ZrSbAs [Cmcm, No. 63] by r2SCAN+rVV10 -> E_f -0.59 eV/atom
barium aluminum borate difluoride [P-62c, No. 190], O on the F site by r2SCAN with HSE06 band edges -> donor level (1+/0) above E_v 1.66 eV, donor level (1+/0) below E_c 6.64 eV, acceptor level (0/1−) above E_v 2.91 eV, acceptor level (0/1−) below E_c 5.40 eV
Na4FeO3 [Cc, No. 9], at 300 K by r2SCAN+U -> percentage ratio of third-order to harmonic forces under classical thermal sampling 25, percentage share of four-phonon interactions in the scattering of heat-conducting phonons 15, tunnelling contribution as a percentage of thermal conductivity 26
Bi2CuAlS5 [Cmc2_1, No. 36] by r2SCAN meta-GGA -> C11 112 GPa, C12 12.9 GPa, C13 22.9 GPa, C22 23.2 GPa, C23 19.9 GPa, C33 54.8 GPa
(100) RuSbAs surface [P2_1/c, No. 14] by r2SCAN+rVV10 -> vacuum work function 4.65 eV
rhombohedral molybdenum disulfide (0001) on an antiperovskite K3OI(100) substrate by r2SCAN+rVV10 -> separation work 0.490 J m⁻², shortest nearest-neighbour distance across the interface 3.21 Å, interface dipole 2.05 eV
Ba2GaSb2 [C2/m, No. 12] by r2SCAN+rVV10 -> ε″ (interband, 3 eV) 11, ε″ (interband, 5 eV) 7.9
L21 ScCu2Ga by r2SCAN meta-GGA -> optical reflectivity R at 450 nm 43 %, optical reflectivity R at 550 nm 47 %, optical reflectivity R at 633 nm 51 %, optical reflectivity R at 650 nm 52 %
zirconium oxide sulfide [P2_13, No. 198], O vacancy by HSE06 hybrid DFT (remark: further charges may be stable) -> double donor level (2+/1+) above E_v 1.77 eV, double donor level (2+/1+) below E_c 1.77 eV, donor level (1+/0) above E_v 2.28 eV, donor level (1+/0) below E_c 1.26 eV
Ca2PtPdPb4 [Amm2, No. 38] by r2SCAN meta-GGA -> mass per unit volume 9.957 g/cm^3, avg. NN distance r_NN 2.923 Å, lattice parameter along the a axis 7.818 Å, lattice parameter b 4.537 Å, unit-cell parameter c 11.38 Å, mean bond length between the Ca site and its 13 nearest neighbours 3.487 Å
Rb3P6N11 [P4_132, No. 213] by r2SCAN shifted to the HSE06 gap -> refractive index in the long-wavelength limit 1.83, electronic contribution to the dielectric constant 3.36, refractive index n (λ = 589 nm) 1.86, Abbe no. 48, absorption threshold for vertical transitions at α = 1 μm⁻¹ 5.89 eV, calculated blueshift of the absorption onset from the bandgap 0.57 eV
tetragonal silver mercuric iodide by r2SCAN+SOC -> 900 K thermoelectric power (TEP) without doping -318 uV/K
C12H10MgO5S [C2/c], (010) surface, ending in S over 2 O, from the bulk band edges by HSE06 hybrid DFT -> surface EA 2.02 eV
AgNiSbS3 [P2_12_12_1, No. 19], Ni vacancy by HSE06 hybrid DFT (remark: further charges may be stable) -> transition level (2+/0) below E_c 1.52 eV, transition level (0/2−) above E_v 0.75 eV, transition level (0/2−) below E_c 0.97 eV
Cd3CoCr8S16 [P63mc], transition: Curie by HSE06 fit to orders -> mean-field Curie temperature from HSE06 energy mapping 390 K, Curie–Weiss temperature Θ_CW from a spin-model fit to HSE06 energies of magnetic orders 85 K, spin-wave bandwidth (HSE06, total-energy mapping) 89 meV, spin-wave stiffness D from HSE06 energy mapping 153 meV Å²
TaAl [P4/mmm, No. 123], on the lattice of TaRu by r2SCAN meta-GGA -> N(E) within ~0.2 eV of E_F 0.639 states/eV per atom, mean Fermi velocity ⟨v_F⟩ 5.565 10⁵ m/s
Ag2GeS3 [Imm2, No. 44], conduction electrons by r2SCAN+SOC (remark: The undoped crystal's own electrons and holes change the coefficient by 10 μV/K or more up to 10¹⁸ per cm³ at 300 K, up to 10¹⁹ at 600 K and up to 10¹⁹ at 900 K, and the second set's often at heavier doping and lower temperature too. Those values hang on the gap, and on giving electrons and holes the same relaxation time. r2SCAN usually makes a gap too narrow. HSE06 gives these bands a gap of 0.80 eV) -> peak thermoelectric power factor per relaxation time at room temperature for a thermopower magnitude of 100 μV/K or more 1.6 ×10¹⁰ W/(m K² s), peak thermoelectric power factor per relaxation time at 600 K for a thermopower magnitude of 100 μV/K or more 25 ×10¹⁰ W/(m K² s)
Fe2CoSi [Immm, No. 71] by r2SCAN meta-GGA -> calculated band-gap energy 0.00 eV
Hf2ZrAlC4 [Pmmm] by HSE06 hybrid DFT (remark: doubtful: it includes the strain energy of another functional's geometry) -> E_f -0.54 eV/atom
Ca3AgGa3Sn2 [P-62m, No. 189] by r2SCAN meta-GGA -> EFG V_zz (Ga) -4.23 ×10²¹ V/m², quadrupole asymmetry parameter for gallium 0.19, Ga NQCC (absolute value) 17.5 MHz, highest pure quadrupole resonance frequency of gallium 8.81 MHz, EFG V_zz (Sn) -24.0 ×10²¹ V/m², quadrupole asymmetry parameter for tin 0.00
MgHfNi2Bi2 [I-42d, No. 122] by r2SCAN meta-GGA -> in-plane (ab) hole effective mass 0.32 m₀, hole effective mass along the c axis 0.13 m₀
(110) ordered Cd0.5Zn0.5S surface [Pmc2_1, No. 26], 10.2 Å film by DFT-LDA -> surface EA 4.34 eV
osmium ditelluride [Pnnm, No. 58], hole self-trapping by r2SCAN meta-GGA (remark: no self-trapped carrier was found) -> polaron self-trapping energy 0.00 eV
K3La3TiS8 [R-3m, No. 166] by r2SCAN+rVV10 -> energy above hull (E_hull) 73 meV/atom, E_coh per atom 5.00 eV/atom, mass per unit volume 3.24 g/cm^3
MgO [Fm-3m], Ga on Mg's site next to Ti on Mg's site by PBE0 -> triple donor level (3+/2+) above E_v 2.99 eV, double donor level (2+/1+) above E_v 4.93 eV, transition level (1+/1−) above E_v 5.95 eV
Fm-3m LiF(100) on Pm-3m BaSnO3(110), fit 4 by r2SCAN+rVV10 with HSE06 band edges -> hole barrier from the film into the substrate -2.89 eV, electron barrier from the substrate into the film 6.37 eV
Ni3C [Pnma] by r2SCAN meta-GGA -> Ni–C nearest-neighbor distance 1.90 Å
In4N3Sb [Pmm2, No. 25] by HSE06 hybrid DFT -> N(E) within ~0.4 eV of E_F 0.140 states/eV per atom
Ti3Se [Cmcm, No. 63] by MACE-MPA-0 (machine-learned potential) -> cell volume per atom 16.4 Å³ per atom
Hg2Te2O7 [C2/c] by HSE06 hybrid DFT -> calculated smallest direct gap 3.09 eV, calculated band gap in the presence of spin-orbit coupling 3.04 eV
Ca2TiRh5B2 [P4/mbm, No. 127] by r2SCAN meta-GGA -> Ti NQCC (absolute value) 10.4 MHz, highest pure quadrupole resonance frequency of titanium 2.23 MHz, EFG V_zz (B) 0.06 ×10²¹ V/m², quadrupole asymmetry parameter for boron 0.60, B NQCC (absolute value) 0.062 MHz, highest pure quadrupole resonance frequency of boron 0.033 MHz
MgZn2O3 [I-4m2], at 10 GPa by DFT-LDA -> calculated E_g^dir 1.573 eV [measured: MgZn2O3 (alloy, P63mc): band gap = 3.99 eV (film, optical transmission)]